half-Heusler hafnium nickel tin (F4̄3m) / r2SCAN0 / elastic constant C33: 283 GPa / elastic constant C44: 89.4 GPa / elastic constant C66: 89.4 GPa
ordered Hf₂.₅Ti₀.₅Rh₂ (P4/mmm) / PBEsol / elastic constant C33: 241.1 GPa / elastic constant C44: 61.79 GPa / Poisson's ratio (Hill average): 0.359 / longitudinal speed of sound in a polycrystal: 4.327 km/s / transverse speed of sound in a polycrystal: 2.029 km/s / elastic Debye temperature: 263.3 K
Sn₂Ni₂ScLa (P3̄m1) / PBEsol / elastic constant C33: 135.2 GPa / elastic constant C44: 49.57 GPa / Drude plasma energy (mean over directions): 3.551 eV / Drude plasma energy (in the basal plane): 3.641 eV / Drude plasma energy (along c): 3.364 eV / resistivity times mean free path, ρλ (mean over directions): 18.94 10⁻¹⁶ Ω m²
CaY2AlO (P4/mmm) / PBEsol / elastic constant C33: 140.3 GPa / elastic constant C44: 57.83 GPa / Drude plasma energy (mean over directions): 3.089 eV / Drude plasma energy (in the basal plane): 3.308 eV / Drude plasma energy (along c): 2.596 eV / resistivity times mean free path, ρλ (mean over directions): 22.99 10⁻¹⁶ Ω m²
Cu₂Zr₂GeSiP₂ (P4̄m2) / PBEsol / elastic constant C33: 226.3 GPa / elastic constant C44: 99.33 GPa / Poisson's ratio (Hill average): 0.231 / longitudinal speed of sound in a polycrystal: 6.545 km/s / transverse speed of sound in a polycrystal: 3.871 km/s / elastic Debye temperature: 517.4 K
Pd₅ZnAs (P4/mmm) / PBEsol / elastic constant C33: 230.3 GPa / elastic constant C44: 76.60 GPa / Poisson's ratio (Hill average): 0.344 / longitudinal speed of sound in a polycrystal: 4.934 km/s / transverse speed of sound in a polycrystal: 2.405 km/s / elastic Debye temperature: 325.9 K
Ru₄W (I4/m) / r2SCAN / elastic constant C33: 472.4 GPa / elastic constant C44: 218.8 GPa / Poisson's ratio (Hill average): 0.282 / longitudinal speed of sound in a polycrystal: 6.291 km/s / transverse speed of sound in a polycrystal: 3.466 km/s / elastic Debye temperature: 476.9 K
Fr₃HI₂ (P3̄m1) / HSEsol / elastic constant C33: 13.99 GPa / elastic constant C44: 8.18 GPa / Poisson's ratio (Hill average): 0.291 / longitudinal speed of sound in a polycrystal: 1.674 km/s / transverse speed of sound in a polycrystal: 0.909 km/s / elastic Debye temperature: 81.98 K
zinc-blende boron arsenide / BLYP / elastic constant C33: 250 GPa / elastic constant C44: 136 GPa / elastic constant C66: 136 GPa; vs measured: C44 = 173 GPa (single crystal, 295 K, picosecond interferometry)
sinoite (disilicon dinitride oxide) / r2SCAN0 / elastic constant C33: 353 GPa / elastic constant C44: 151 GPa / elastic constant C66: 83.4 GPa
ordered Cs₂Se₀.₅Te₀.₅ (R3̄m) / PBEsol / elastic constant C33: 18.13 GPa / elastic constant C44: 5.27 GPa / Poisson's ratio (Hill average): 0.337 / longitudinal speed of sound in a polycrystal: 2.171 km/s / transverse speed of sound in a polycrystal: 1.076 km/s / elastic Debye temperature: 96.26 K
CrAs (Pnma) / PBE+U / elastic constant C33: 140 GPa / elastic constant C44: 62.2 GPa / elastic constant C66: 30.7 GPa
Hf₂ScLiO₆ (R3) / PBEsol / elastic constant C33: 231.2 GPa / elastic constant C44: 88.42 GPa / Poisson's ratio (Hill average): 0.263 / longitudinal speed of sound in a polycrystal: 5.984 km/s / transverse speed of sound in a polycrystal: 3.394 km/s / elastic Debye temperature: 496.2 K
corundum-type vanadium sesquioxide (R3̄c) / BEEF-vdW / elastic constant C33: 323 GPa / elastic constant C44: 119 GPa / elastic constant C66: 81.1 GPa; vs measured: C33 = 332 GPa (trigonal, single crystal, 293 K, ultrasonic), C44 = 80 GPa (high-temperature metallic phase, 273 K)
Mo₅Ta (P3̄m1) / PBEsol / elastic constant C33: 404.0 GPa / elastic constant C44: 136.6 GPa / Poisson's ratio (Hill average): 0.309 / longitudinal speed of sound in a polycrystal: 6.035 km/s / transverse speed of sound in a polycrystal: 3.174 km/s / elastic Debye temperature: 422.3 K
spinel cadmium chromium selenide (Fd3̄m) / BEEF-vdW / elastic constant C33: 81.2 GPa / elastic constant C44: 31.3 GPa / elastic constant C66: 31.3 GPa